formula	space group	method	lattice vibrational entropy at 50 K [J/(mol K)]	lattice vibrational entropy at 100 K [J/(mol K)]	lattice vibrational entropy at 200 K [J/(mol K)]	lattice vibrational entropy at 298 K [J/(mol K)]	lattice vibrational entropy at 600 K [J/(mol K)]	lattice vibrational entropy at 1000 K [J/(mol K)]	lab value
BaCa5Te6	C2/m	r²SCAN+rVV10	77	208	389	503	709	862	-
Cs2V2O6·H2O	Pbcm	r²SCAN	62	139	254	338	516	663	-
arcanite (potassium sulfate) (K2SO4)	-	r²SCAN	19.6	62.3	127.4	173.6	272.3	354.9	standard entropy 175.6 J/(mol K) (298 K)
CaCu3Co4O12	Im-3	r²SCAN+U	8	50	178	304	594	834	-
actinium oxide (Ac2O3)	P-3m1	r²SCAN	17.5	49.5	105.0	146.5	227.5	290.0	-
aluminum vanadate (AlVO4)	P-1	r²SCAN	3.0	16.8	54.0	89.4	172.8	243.0	-
Ag2Nb4O11	Cc	r²SCAN	48	124	272	393	649	857	-
CuMgRhF6	P4_2nm	r²SCAN	15.3	56.7	144.9	216.0	359.1	471.6	-
aluminum phosphate (AlPO4)	I-4	r²SCAN	8.4	24.6	59.4	90.6	166.8	234.6	AlPO4 (P3121): standard entropy 90.78 J/(mol K) (298.15 K, evaluated compilation)
Ca2Cu	Pnma	r²SCAN+rVV10	14.1	44.1	88.5	116.7	168.0	206.1	-
Sr2MnGe2O7	P-421m	r²SCAN+U	31	92	202	287	467	613	-
BiMnSe3	P21/m	r²SCAN+rVV10	40.0	94.0	169.0	216.0	302.0	365.5	-
aluminum monoxycarbide (Al2CO)	Pna2_1	r²SCAN	0.8	6.4	27.2	49.6	104.4	151.2	-
silver aluminum selenide (AgAlSe2)	P4_2/m	r²SCAN+rVV10	36.8	72.8	125.2	160.4	227.2	277.6	-
Sn2MoF8	P-1	r²SCAN+U+rVV10	44	117	239	328	505	642	-
Mn5SnO12	C2/m	r²SCAN+U+rVV10	14	50	151	257	513	729	-
lead(II) oxide (PbO)	Pmn2_1	r²SCAN+rVV10	13.2	28.8	52.6	69.6	102.4	127.4	PbO (phase not stated): standard entropy 67.8 J/(mol K) (298 K)
ZnMnGa4S8	P-4	r²SCAN	39	122	279	396	624	799	-
Fe15Ir	Pm-3m	r²SCAN	19	102	288	427	691	893	-
HfFe2Si2	Pbcm	r²SCAN	7.0	31.5	84.5	125.5	206.5	269.0	-
ZnAlON	Pca2_1	r²SCAN	4.8	17.6	44.4	69.2	125.6	173.2	-
half-Heusler VCoSn	F-43m	r²SCAN	6.0	23.4	58.8	84.6	134.4	172.2	-
Cd(C2H6OS)2(SCN)2	P-1	r²SCAN+rVV10	68	167	324	446	721	977	-
Sr2GaSbO6	I4/m	r²SCAN	14	56	146	219	373	495	-
InWO2	C2/m	r²SCAN+U	16.0	40.4	80.4	111.6	174.8	224.4	-
Sr2NiTeO6	I4/m	r²SCAN+U	16	60	150	223	376	498	-
LaGeS3	P21/c	r²SCAN	18.5	55.5	116.5	160.0	242.5	305.5	-
InRuO4	P2/c	r²SCAN	5.4	24.6	69.0	109.2	198.6	271.2	-
ZnGeSe2	P3m1	r²SCAN+rVV10	22.0	60.8	118.4	156.0	224.0	274.8	-
V3AlC2	P6_3/mmc	r²SCAN	1.2	12.6	52.2	90.0	177.0	249.6	-
Na4Ga3Ge3O12I	P-43n	r²SCAN	60	168	373	531	874	1152	-
C6H6ClNO2	P2_1/m	r²SCAN+rVV10	30	74	141	195	338	483	-